Computed values

Task: estimate the DFT-r2SCAN result for barium gold germanide (BaAuGe3) in I4mm.
Answer: volume 22.8 Å³/atom

Q: What does DFT-PBE give for barium zirconium tin oxide (Ba2ZrSnO6) in Fm-3m?
A: The volume is 14.8 Å³/atom.

Q: What does DFT-r2SCAN give for spinel CaS4Y2?
A: The volume is 27.1 Å³/atom.

Q: What does DFT-PBEsol give for potassium lanthanum sulfide (KLaS2) in R-3m?
A: The volume is 28.2 Å³/atom.
Measurements on it find a volume of 28.79 Å³/atom (300 K, diffraction).

Q: What does DFT-PBE give for cesium titanium chloride (CsTiCl3) in P-6m2?
A: The volume is 28.9 Å³/atom.

Q: What does r2SCAN+rVV10 give for ordered Na0.5Li0.5PbF3 in P3?
A: The volume is 14.2 Å³/atom.

Q: What does r2SCAN+rVV10 give for intermetallic BaCuBi in P63/mmc?
A: The volume is 30.2 Å³/atom.
When BaCuBi (P63/mmc) is measured, the volume is 30.43 Å³/atom (diffraction).

Task: estimate the DFT-r2SCAN result for Cl3Cs2I3Th in P3m1.
Answer: volume 43.3 Å³/atom

Task: estimate the DFT-r2SCAN result for titanium niobium oxide (TiNbO4) in Cmmm.
Answer: volume 11.2 Å³/atom

Task: estimate the DFT-PBE result for Ba3Al3SiGe2 in R32.
Answer: volume 28.5 Å³/atom

Q: What does MACE-MPA-0 (machine-learned potential) give for ordered Sn0.5Ge0.5O2 in Pmn21?
A: The volume is 11.1 Å³/atom.

Task: estimate the DFT-r2SCAN result for Cs2AuSn2 in Cmcm.
Answer: volume 45.5 Å³/atom